Calculated properties

* L10 PdZn in P4/mmm: r2SCAN vibrational entropy at 50 K 7.2 J/(mol K), vibrational entropy at 100 K 25.0 J/(mol K), vibrational entropy at 200 K 53.2 J/(mol K), vibrational entropy at 298 K 71.8 J/(mol K), vibrational entropy at 600 K 105.8 J/(mol K), vibrational entropy at 1000 K 131.2 J/(mol K)
* HAsTeO5 in P21/c: r2SCAN+rVV10 vibrational entropy at 50 K 15.2 J/(mol K), vibrational entropy at 100 K 44.8 J/(mol K), vibrational entropy at 200 K 101.6 J/(mol K), vibrational entropy at 298 K 148.8 J/(mol K), vibrational entropy at 600 K 256.0 J/(mol K), vibrational entropy at 1000 K 347.2 J/(mol K)
* Mg3As2 in Ia-3: r2SCAN vibrational entropy at 50 K 12.5 J/(mol K), vibrational entropy at 100 K 44.5 J/(mol K), vibrational entropy at 200 K 105.5 J/(mol K), vibrational entropy at 298 K 149.5 J/(mol K), vibrational entropy at 600 K 232.5 J/(mol K), vibrational entropy at 1000 K 295.5 J/(mol K)
* Hg2CdTe3 in Cc: r2SCAN+rVV10 vibrational entropy at 50 K 86.4 J/(mol K), vibrational entropy at 100 K 162.6 J/(mol K), vibrational entropy at 200 K 256.8 J/(mol K), vibrational entropy at 298 K 315.0 J/(mol K), vibrational entropy at 600 K 418.2 J/(mol K), vibrational entropy at 1000 K 494.4 J/(mol K)
* LaRhSi in P213: r2SCAN vibrational entropy at 50 K 16.5 J/(mol K), vibrational entropy at 100 K 43.2 J/(mol K), vibrational entropy at 200 K 82.2 J/(mol K), vibrational entropy at 298 K 108.9 J/(mol K), vibrational entropy at 600 K 159.0 J/(mol K), vibrational entropy at 1000 K 196.8 J/(mol K)
* zinc tantalate (ZnTa2O6) in Imm2: r2SCAN vibrational entropy at 50 K 14.4 J/(mol K), vibrational entropy at 100 K 47.7 J/(mol K), vibrational entropy at 200 K 121.5 J/(mol K), vibrational entropy at 298 K 183.6 J/(mol K), vibrational entropy at 600 K 317.7 J/(mol K), vibrational entropy at 1000 K 426.6 J/(mol K)
* BaCoO2 in P3121: r2SCAN+U vibrational entropy at 50 K 12.8 J/(mol K), vibrational entropy at 100 K 38.0 J/(mol K), vibrational entropy at 200 K 82.0 J/(mol K), vibrational entropy at 298 K 114.4 J/(mol K), vibrational entropy at 600 K 178.8 J/(mol K), vibrational entropy at 1000 K 228.4 J/(mol K)
* ThB4O8 in C2/c: r2SCAN vibrational entropy at 50 K 8 J/(mol K), vibrational entropy at 100 K 27 J/(mol K), vibrational entropy at 200 K 81 J/(mol K), vibrational entropy at 298 K 136 J/(mol K), vibrational entropy at 600 K 289 J/(mol K), vibrational entropy at 1000 K 433 J/(mol K)
* SrVHTeO6 in P21/c: r2SCAN vibrational entropy at 50 K 20 J/(mol K), vibrational entropy at 100 K 65 J/(mol K), vibrational entropy at 200 K 146 J/(mol K), vibrational entropy at 298 K 211 J/(mol K), vibrational entropy at 600 K 350 J/(mol K), vibrational entropy at 1000 K 466 J/(mol K)
* FeTaTe3 in P21/m: r2SCAN+rVV10 vibrational entropy at 50 K 29.0 J/(mol K), vibrational entropy at 100 K 79.0 J/(mol K), vibrational entropy at 200 K 151.5 J/(mol K), vibrational entropy at 298 K 198.0 J/(mol K), vibrational entropy at 600 K 283.5 J/(mol K), vibrational entropy at 1000 K 346.5 J/(mol K)
* Cu2InGaS4 in I-4: r2SCAN vibrational entropy at 50 K 30.4 J/(mol K), vibrational entropy at 100 K 86.4 J/(mol K), vibrational entropy at 200 K 181.6 J/(mol K), vibrational entropy at 298 K 250.4 J/(mol K), vibrational entropy at 600 K 382.4 J/(mol K), vibrational entropy at 1000 K 483.2 J/(mol K)
* AgGeF5 in C2/c: r2SCAN vibrational entropy at 50 K 26.6 J/(mol K), vibrational entropy at 100 K 66.5 J/(mol K), vibrational entropy at 200 K 135.1 J/(mol K), vibrational entropy at 298 K 188.3 J/(mol K), vibrational entropy at 600 K 297.5 J/(mol K), vibrational entropy at 1000 K 383.6 J/(mol K)
* GdFe4B in P6/mmm: r2SCAN vibrational entropy at 50 K 9.6 J/(mol K), vibrational entropy at 100 K 41.4 J/(mol K), vibrational entropy at 200 K 106.8 J/(mol K), vibrational entropy at 298 K 156.6 J/(mol K), vibrational entropy at 600 K 253.8 J/(mol K), vibrational entropy at 1000 K 328.2 J/(mol K)
* Sr4Cu2WMoO12 in P4/m: r2SCAN vibrational entropy at 50 K 36 J/(mol K), vibrational entropy at 100 K 132 J/(mol K), vibrational entropy at 200 K 320 J/(mol K), vibrational entropy at 298 K 468 J/(mol K), vibrational entropy at 600 K 776 J/(mol K), vibrational entropy at 1000 K 1020 J/(mol K)
* BaCuInF7 in C2/c: r2SCAN vibrational entropy at 50 K 31 J/(mol K), vibrational entropy at 100 K 93 J/(mol K), vibrational entropy at 200 K 201 J/(mol K), vibrational entropy at 298 K 283 J/(mol K), vibrational entropy at 600 K 444 J/(mol K), vibrational entropy at 1000 K 568 J/(mol K)
* Sr2PdF6 in Cmce: r2SCAN vibrational entropy at 50 K 20.7 J/(mol K), vibrational entropy at 100 K 72.9 J/(mol K), vibrational entropy at 200 K 171.9 J/(mol K), vibrational entropy at 298 K 246.6 J/(mol K), vibrational entropy at 600 K 392.4 J/(mol K), vibrational entropy at 1000 K 504.9 J/(mol K)
* sodium chromate (Na2CrO4) in Cmcm: r2SCAN vibrational entropy at 50 K 18.2 J/(mol K), vibrational entropy at 100 K 54.6 J/(mol K), vibrational entropy at 200 K 119.0 J/(mol K), vibrational entropy at 298 K 168.7 J/(mol K), vibrational entropy at 600 K 271.6 J/(mol K), vibrational entropy at 1000 K 355.6 J/(mol K) [expt.: standard entropy = 176.6 J/(mol K) (298.15 K, adiabatic calorimetry)]
* SrGaAlSe4 in P4/nbm: r2SCAN+rVV10 vibrational entropy at 50 K 33.6 J/(mol K), vibrational entropy at 100 K 94.5 J/(mol K), vibrational entropy at 200 K 187.6 J/(mol K), vibrational entropy at 298 K 249.9 J/(mol K), vibrational entropy at 600 K 367.5 J/(mol K), vibrational entropy at 1000 K 455.7 J/(mol K)
* Sr4BiO6 in R-3c: r2SCAN vibrational entropy at 50 K 31 J/(mol K), vibrational entropy at 100 K 103 J/(mol K), vibrational entropy at 200 K 232 J/(mol K), vibrational entropy at 298 K 326 J/(mol K), vibrational entropy at 600 K 506 J/(mol K), vibrational entropy at 1000 K 644 J/(mol K)
* Y4RhAl in F-43m: r2SCAN vibrational entropy at 50 K 28.2 J/(mol K), vibrational entropy at 100 K 87.6 J/(mol K), vibrational entropy at 200 K 175.2 J/(mol K), vibrational entropy at 298 K 231.6 J/(mol K), vibrational entropy at 600 K 334.2 J/(mol K), vibrational entropy at 1000 K 410.4 J/(mol K)
* NaLiPb2Br6 in R3: r2SCAN+rVV10 vibrational entropy at 50 K 108 J/(mol K), vibrational entropy at 100 K 229 J/(mol K), vibrational entropy at 200 K 384 J/(mol K), vibrational entropy at 298 K 480 J/(mol K), vibrational entropy at 600 K 652 J/(mol K), vibrational entropy at 1000 K 779 J/(mol K)
* Na5Pr4Ge4O16F in I-4: r2SCAN vibrational entropy at 50 K 54 J/(mol K), vibrational entropy at 100 K 198 J/(mol K), vibrational entropy at 200 K 480 J/(mol K), vibrational entropy at 298 K 702 J/(mol K), vibrational entropy at 600 K 1161 J/(mol K), vibrational entropy at 1000 K 1527 J/(mol K)
* Ag2CdI4 in I-42m: r2SCAN+rVV10 vibrational entropy at 50 K 107.1 J/(mol K), vibrational entropy at 100 K 200.9 J/(mol K), vibrational entropy at 200 K 312.9 J/(mol K), vibrational entropy at 298 K 380.8 J/(mol K), vibrational entropy at 600 K 501.9 J/(mol K), vibrational entropy at 1000 K 590.8 J/(mol K)
* Rb2FeF5 in Pnma: r2SCAN+U vibrational entropy at 50 K 31.2 J/(mol K), vibrational entropy at 100 K 89.6 J/(mol K), vibrational entropy at 200 K 183.2 J/(mol K), vibrational entropy at 298 K 250.4 J/(mol K), vibrational entropy at 600 K 380.8 J/(mol K), vibrational entropy at 1000 K 480.8 J/(mol K)